Computed values

Within GW (G0W0@r2SCAN), cubic double perovskite Sr₂MgWO₆ is found to have a calculated electronic band gap of 4.91 eV. When Sr2MgWO6 (I4/m) is measured, the optical gap is 3.6 eV (onset of absorption, approximate).
In3NpCl7 (space group Cm) was studied in r2SCAN+U, where its calculated electronic band gap equals 0.92 eV.
LaNiSi (space group Fdd2) was studied in HSE, where its calculated electronic band gap equals 0.00 eV. Measurements on LaNiSi (I41md) find a band gap of 0 eV (a metal, no gap).
BiHgOS (space group C2) was studied in HSE, where its calculated electronic band gap equals 2.48 eV.